DFT results

K<sub>4</sub>ZnAs<sub>2</sub> (#166) / r2SCAN+rVV10 / net moment 0.00 μB/atom
CdIr<sub>5</sub>Ba<sub>4</sub> (Pmmm) / r²SCAN / net moment 0.06 μB/atom
TlNa<sub>2</sub>Sb (Fm-3m) / r2SCAN+rVV10 / volume 26.2 Å³/atom
In<sub>2</sub>CuNi<sub>3</sub> (P-6m2), on the lattice of Ni3AgIn2 / GGA-PBEsol / mean distance to the nearest neighbour 2.530 Å / mean distance from the Cu site to its 6 nearest neighbours 2.587 Å
Al<sub>4</sub>GaP<sub>5</sub> (I-4m2), (100) slab, 3.9 Å film / HSE / surface ionization energy 6.48 eV
RhBaSi (P4/nmm) / GGA-PBE / net moment 0.00 μB/atom
Cu<sub>4</sub>Pt<sub>3</sub>Pd<sub>4</sub> (C2/m) / r²SCAN / centre of the filled Cu d states -2.24 eV
PbLi<sub>2</sub>K<sub>2</sub>O<sub>4</sub> (C2/m) / r²SCAN / calculated least direct gap 2.31 eV
hexagonal yttrium oxysulphide / GGA-PBEsol (remark: without LO-TO splitting) / top optical phonon 461 cm-1
MnAgCl<sub>3</sub> (R-3) / r2SCAN+U / calculated band gap 3.19 eV
gallium(III) arsenide (I-4m2), under +3% of biaxial strain in the (001) plane / GGA-PBE / calculated gap between filled and empty levels 0.000 eV
CaNa<sub>5</sub>SiP (P-6m2) / r²SCAN / volume 25.4 Å³/atom
AlGaBi<sub>2</sub>O<sub>6</sub> (Pm) / r2SCAN+rVV10 / density 8.25 g/cm³ / energy above competing phases 32 meV/atom / cohesive energy 4.90 eV/atom
CaMg2As2 (P-3m1) / GGA-PBEsol / hole mass (harmonic mean over directions) 0.230 m_e
Ni<sub>2</sub>Ca (P6<sub>3</sub>/mmc) / r²SCAN / energy of formation -0.10 eV/atom
Al<sub>2</sub>Be<sub>10</sub>C<sub>5</sub>N<sub>2</sub> (R3m) / diffusion Monte Carlo on cohesion (with LDA's fixed nodes, against r2SCAN) / correction by diffusion Monte Carlo to the cohesive energy -0.22 eV per atom
SrLu11Ir12 (P4/mmm), (001) surface, another cut / r²SCAN / surface energy 1.66 J/m2
PdLu<sub>2</sub> (I4/mmm) / r²SCAN / energy of formation -0.58 eV/atom
thallium borohydride (P4/nmm) / HSE / calculated least direct gap 4.93 eV
ReMnSi (Pnma) / r²SCAN / energy above competing phases 37 meV/atom / states at Fermi level 0.13 per eV per atom
high-pressure rhombohedral chlorate of potash / r²SCAN / net moment 0.00 μB/atom
SnPtCa (Pnma) / r2SCAN+rVV10 / width of the hyperbolic range of photon energy 0.00 eV / chroma C* 14 / lightness L* 73 / redness a* 12 / yellowness b* 6 / least plasma energy over polarisations 3.15 eV
Ba<sub>2</sub>SO (P4/mmm) / GGA-PBEsol / density 4.970 g/cm³ / mean distance to the nearest neighbour 2.997 Å / mean distance from S to its 6 nearest neighbours 2.998 Å / mean distance from O to its 6 nearest neighbours 2.998 Å
In<sub>2</sub>CaTe<sub>4</sub> (R-3m) / r2SCAN+rVV10 / density-of-states mass of the electrons 0.11 mₑ / electron mass in the lightest direction 0.11 mₑ / electron mass in the heaviest direction 0.16 mₑ / electrons' distance to the next band at their edge 0.95 eV / density-of-states mass of the holes 2.34 mₑ / hole mass in the lightest direction 0.72 mₑ
Mo<sub>2</sub>NbRbTe<sub>3</sub> (P2<sub>1</sub>/m) / r²SCAN / density 6.06 g/cm³ / energy above competing phases 10 meV/atom / cohesive energy 4.22 eV/atom
Co<sub>2</sub>NiTiSi<sub>2</sub> (Pmc2<sub>1</sub>), 1 + 1 superlattice / GGA-PBE / density of states within about 0.4 eV of the Fermi level 0.755 states/eV per atom
zinc-blende ZnS (F-43m), -1.5% biaxial strain in the (001) plane / PET-OMat-S (machine-learned potential) / volume 19.9 Å³/atom; vs experimental value: unstrained ZnS (F-43m): volume 19.78 Å³/atom (diffraction)
2H-SiC (P63mc), +3% biaxial strain in the (0001) plane, other dimensions held / GGA-PBEsol / lowest optical phonon at the zone centre (negative if imaginary) 254.3 cm⁻¹ / mean electronic relative permittivity 7.268 / long-wavelength refractive index (mean over directions) 2.696 / birefringence (extraordinary less ordinary index) 0.027; vs experimental value: unstrained SiC (2H, P63mc): refractive index 2.6686 (at 500 nm); unstrained SiC (P63mc): electronic permittivity 6.84 (along c, long-wavelength limit of Cauchy fit to measured indices); unstrained SiC (moissanite, P63mc): size of the birefringence 0.043 (synthetic)
CaGd2InN (P4/mmm) / r²SCAN / bulk modulus 77 GPa
AlIrWTi (F-43m) / r²SCAN / phonon-limited resistivity at 300 K 36.1 μΩ cm
boron nitride (P-6m2) / r²SCAN / density 2.22 g/cm³ / energy above competing phases -1241 meV/atom / cohesive energy 6.87 eV/atom; vs experimental value: BN (phase not stated): density 2.27 g/cm³ (theoretical density); BN (zincblende, F-43m): cohesive energy 6.7 eV per atom
Ca(OH)F (P21/m) / HSE / calculated band gap 6.63 eV